Calculated properties

r²SCAN run on Mn2Cu3Sr4O4S4 in Ibam (remark: has imaginary modes; without LO-TO splitting) finished: highest phonon wavenumber at q = 0 (without LO–TO splitting) = 526 cm-1
MACE-MPA-0 (machine-learned potential) run on CaFeCoP2 in I-4m2 (remark: without LO-TO splitting) finished: highest phonon wavenumber at q = 0 (without LO–TO splitting) = 343 cm-1
optB86b-vdW run on InCo2Hf in Fm-3m (remark: without LO-TO splitting) finished: highest phonon wavenumber at q = 0 (without LO–TO splitting) = 208 cm-1
HSE run on KAgHfF6 in P312 (remark: without LO-TO splitting) finished: highest phonon wavenumber at q = 0 (without LO–TO splitting) = 576 cm-1
GGA-PBEsol run on MgZnCdSe3 in P1 (remark: without LO-TO splitting) finished: highest phonon wavenumber at q = 0 (without LO–TO splitting) = 288 cm-1
PET-OMat-S (machine-learned potential) run on Zr2CuN in R-3m (remark: without LO-TO splitting) finished: highest phonon wavenumber at q = 0 (without LO–TO splitting) = 474 cm-1
r²SCAN run on Zr3Ti3Ge2As in P-62m, +2% biaxial strain in the (0001) plane (remark: without LO-TO splitting) finished: highest phonon wavenumber at q = 0 (without LO–TO splitting) = 301 cm-1
GGA-PBEsol run on MoFe7 in P-6m2 (remark: without LO-TO splitting) finished: highest phonon wavenumber at q = 0 (without LO–TO splitting) = 311 cm-1
MACE-MPA-0 (machine-learned potential) run on InCaCl3 in Cmcm (remark: without LO-TO splitting) finished: highest phonon wavenumber at q = 0 (without LO–TO splitting) = 221 cm-1
r²SCAN+rVV10 run on C6H6O6U in Pnnm (remark: has imaginary modes; without LO-TO splitting) finished: highest phonon wavenumber at q = 0 (without LO–TO splitting) = 3258 cm-1
r²SCAN0 run on cristobalite-like BPO4 (remark: without LO-TO splitting) finished: highest phonon wavenumber at q = 0 (without LO–TO splitting) = 1175 cm-1
r²SCAN+D3(BJ) run on dehydroxylated pyrophyllite (Al2Si4O11) in P-1, +2.25% isotropic strain within the (001) plane (remark: without LO-TO splitting) finished: highest phonon wavenumber at q = 0 (without LO–TO splitting) = 1092 cm-1
GGA-PBEsol run on BaCaAgBi in F-43m (remark: without LO-TO splitting) finished: highest phonon wavenumber at q = 0 (without LO–TO splitting) = 129 cm-1
r²SCAN run on AgBiCr2O8 in I-4 (remark: has imaginary modes; without LO-TO splitting) finished: highest phonon wavenumber at q = 0 (without LO–TO splitting) = 871 cm-1
r²SCAN run on Ga4InP3Sb2 in R3m (remark: without LO-TO splitting) finished: highest phonon wavenumber at q = 0 (without LO–TO splitting) = 360 cm-1
PET-OMAD-S (machine-learned potential) run on Mg2BaSb2 in Fddd (remark: without LO-TO splitting) finished: highest phonon wavenumber at q = 0 (without LO–TO splitting) = 275 cm-1
r²SCAN run on In2CaO4 in Cmcm (remark: without LO-TO splitting) finished: highest phonon wavenumber at q = 0 (without LO–TO splitting) = 633 cm-1
MACE-MPA-0 (machine-learned potential) run on TlHgCsCl6 in P312 (remark: without LO-TO splitting) finished: highest phonon wavenumber at q = 0 (without LO–TO splitting) = 257 cm-1
r²SCAN run on MoZnO4 in P21/c, -1% isotropic strain within the (001) plane (remark: without LO-TO splitting) finished: highest phonon wavenumber at q = 0 (without LO–TO splitting) = 1010 cm-1 [measured: unstrained MoZnO4 (P2/c): highest zone-centre phonon = 878 cm⁻¹ (powder, FT-Raman)]
GGA-PBEsol run on Sn2BeMgP2As2 in P1, (001) biaxial strain, ε_∥ = +3%, ε_⊥ = 0 (remark: without LO-TO splitting) finished: highest phonon wavenumber at q = 0 (without LO–TO splitting) = 484 cm-1
r²SCAN+D3(BJ)-ATM run on ScNa2PS4 in P2/m (remark: without LO-TO splitting) finished: highest phonon wavenumber at q = 0 (without LO–TO splitting) = 371 cm-1
GGA-PBEsol run on Rb4I3BrF4 in Amm2, +0.5% uniaxial strain parallel to [001] (remark: without LO-TO splitting) finished: highest phonon wavenumber at q = 0 (without LO–TO splitting) = 271 cm-1
r²SCAN run on Pb2SnSSe2 in P-3m1 (remark: without LO-TO splitting) finished: highest phonon wavenumber at q = 0 (without LO–TO splitting) = 204 cm-1
PET-MAD-S 1.6 (machine-learned potential) run on V2AlC MAX phase in P63/mmc, +4.5% uniaxial strain along [1-100], other dimensions held (remark: without LO-TO splitting) finished: highest phonon wavenumber at q = 0 (without LO–TO splitting) = 690 cm-1